As measured, As2CdSi (I-42d) has a formation enthalpy of -74.5 kJ/mol. When chalcopyrite As2CdSi is calculated with r2SCAN-L, the enthalpy of formation is -0.16 eV atom⁻¹. We ran DFT (r2SCAN) on SrCu2F11 (space group I4/mcm) and found that its spacing between the uppermost valence band and the next one of like spin is 0.00 eV. When HgMg2Te4Zn (space group Pmm2) (biaxial ε∥ = -0.8%, (100) plane) is calculated with DFT-LDA, the calculated band gap is 1.06 eV. Experiment gives Bi2O7Pt2 (Fd-3m) a volume of 12.68 Å³/atom (diffraction). We ran DFT (r2SCAN) on Bi2O7Pt2 (space group Fd-3m) and found that its cell volume per atom is 12.9 A^3/atom. When Cs2HfO3 (space group Cmcm) is calculated with G0W0 from r2SCAN (with r2SCAN's spin-orbit coupling added), the calculated direct bandgap Eg,dir (G0W0 with SOC) is 6.22 eV and the smallest vertical gap minus band gap by single-shot GW including spin-orbit effects is 0.04 eV. When In4Sr (space group Cmcm) is calculated with DFT (r2SCAN), the ρλ along the worst axis is 18.5 ×10⁻¹⁶ Ω m². We ran DFT (r2SCAN) on Mg4S5Y (space group I4/mmm) and found that its cell volume per atom is 18.6 A^3/atom. When Ag2HgS2Se2Sn (space group Fmm2) is calculated with r2SCAN+rVV10, the perceptual lightness L* is 58, the a* coordinate in CIELAB color space is -1, the b* value is 3 and the C* (CIELAB color) is 3. We ran LDA+SOC on Pd3Al (space group I4/mcm) and found that its cell volume per atom is 13.9 A^3/atom. We ran r2SCAN+rVV10 on Cs2ClF (space group R-3m) and found that its CBM effective mass is 0.43 m0. Experiment gives FePt (P4/mmm) a saturation moment per atom of 1.7 μB (magnetization). When FePt (space group Fddd) is calculated with BEEF-vdW, the net magnetic moment μ is 1.68 μB per atom. When BiCs3Se9U2 (space group P-3m1) is calculated with r2SCAN+rVV10, the E_hull is 90 meV atom⁻¹, the cohesive energy (E_coh) is 3.90 eV atom⁻¹, the density is 6.07 g/cc and the formation energy with SOC is -1.150 eV atom⁻¹. When La2Ni (space group C2/m) is calculated with DFT (r2SCAN), the distance between nearest nickel atoms is 2.85 angstrom and the nearest-neighbour bond length d(La–Ni) is 2.88 angstrom. When C12H17ClFNO (space group P21) is calculated with r2SCAN+rVV10, the single-crystal elastic constant C46 is 0.9 GPa. We ran r2SCAN+U+rVV10 on F8OW2 (space group P1) (remark: without LO-TO splitting) and found that its highest optical phonon frequency at Γ is 900 cm-1. When AsBiMgO5 (space group P-1) is calculated with DFT (r2SCAN), the low-frequency dielectric constant is 12.6. When Zr on the Hf site in HfNi6Sb (space group P4/mmm) (sublattice concentration 1/4) is calculated with DFT (PBEsol), the electronic DOS in a window of about ±0.4 eV centered on the Fermi energy is 0.538 states/eV per atom. When HgZnS2 (space group I-42d) (at 4.5 GPa) is calculated with DFT (PBEsol), the lowest zone-center optical phonon frequency (negative if imaginary) is 30.15 cm-1. When InO4V (space group I41/amd) is calculated with DFT (r2SCAN), the nearest-neighbour bond length d(V–O) is 1.71 angstrom and the nearest-neighbour bond length d(In–O) is 2.14 angstrom. When CaCo2O4 (space group Pnma) is calculated with G0W0 from r2SCAN, the minimum vertical gap from one-shot GW before the excitonic correction is 1.99 eV. When Ce2Ge3O9 (space group P-1) is calculated with hybrid DFT (HSE06), the magnitude of the largest Ce magnetic moment within atomic spheres is 0.94 μ_B. When Eu2O3 (C2/m) is measured, the cohesive energy is 5.69 eV per atom (monoclinic, atomization enthalpy at 298 K, thermochemical cycle) and the density is 7.951 g/cm³ (B-type, monoclinic, theoretical (fully dense)). When Eu2O3 (space group C2/m) is calculated with DFT (r2SCAN), the E_hull is 28 meV atom⁻¹, the cohesive energy (E_coh) is 5.69 eV atom⁻¹ and the density is 7.99 g/cc. We ran DFT (r2SCAN) on NbTaZn (space group Cmme) and found that its Ta 5d orbital occupancy per atom is 4.0, its centroid of the occupied Ta 5d PDOS (EF = 0) is -1.74 eV, its Nb 4d orbital occupancy per atom is 4.5, its centroid of the occupied Nb 4d PDOS (EF = 0) is -1.83 eV, its Zn 3d orbital occupancy per atom is 10 and its centroid of the occupied Zn 3d PDOS (EF = 0) is -7.57 eV. When Ag2SnTeO6 (space group C2/m) is calculated with DFT (r2SCAN), the E_hull is 71 meV atom⁻¹, the cohesive energy (E_coh) is 3.80 eV atom⁻¹, the density is 7.72 g/cc and the formation energy with SOC is -0.954 eV atom⁻¹. When LiCuSb (space group F-43m) is calculated with DFT (r2SCAN), the net magnetic moment μ is 0.00 μB per atom. When Mn3Ti3V2 (space group Immm) is calculated with DFT (r2SCAN), the net magnetic moment μ is 0.00 μB per atom. When Bi2Ca2SeSr2 (space group I4/mmm) is calculated with r2SCAN+rVV10, the single-crystal elastic constant C11 is 90.7 GPa, the single-crystal elastic constant C12 is 6.0 GPa, the single-crystal elastic constant C13 is 11.9 GPa, the single-crystal elastic constant C33 is 87.2 GPa, the single-crystal elastic constant C44 is 15.5 GPa and the single-crystal elastic constant C66 is 16.4 GPa. We ran hybrid DFT (HSE06) on CuHg2GaTe2S2 (space group C2) and found that its calculated band gap is 0.84 eV. When A-site-ordered perovskite Cu3NaO12Ru4 is calculated with DFT (r2SCAN), the single-crystal elastic constant C11 is 434 GPa, the single-crystal elastic constant C12 is 139 GPa and the single-crystal elastic constant C44 is 82.7 GPa. When BaSr3Cl4Br4 (space group I4mm) is calculated with SG4, the orientationally averaged electronic relative permittivity εr,∞ is 3.152, the directionally averaged long-wavelength refractive index is 1.775 and the linear birefringence (e-ray index minus o-ray index) is -0.010. Measurements on unstrained S3Zr (P21/m) find a hole mass of 0.49 m_e (along a, nano-ARPES). When S3Zr (space group Cmcm) (+1.5% axial strain along [001] at fixed cross-section) is calculated with GFN1-xTB (tight binding) (remark: doubtful: it relaxed to a cell whose proportions differ from the given one's by over 8%), the orientationally averaged effective hole mass (harmonic average) is 2.116 m0, the E_strain is 1.530 meV atom⁻¹ and the σ (uniaxial, tension positive) is 1.696 GPa. When AgBaTe3Y (space group P21/m) is calculated with r2SCAN+rVV10 and r2SCAN, the wavenumber of the most intense infrared band is 133 cm-1, the maximum IR mode intensity is 381 km/mol, the total infrared absorption intensity is 1097 km/mol and the largest ωLO among the polar modes is 190 cm-1.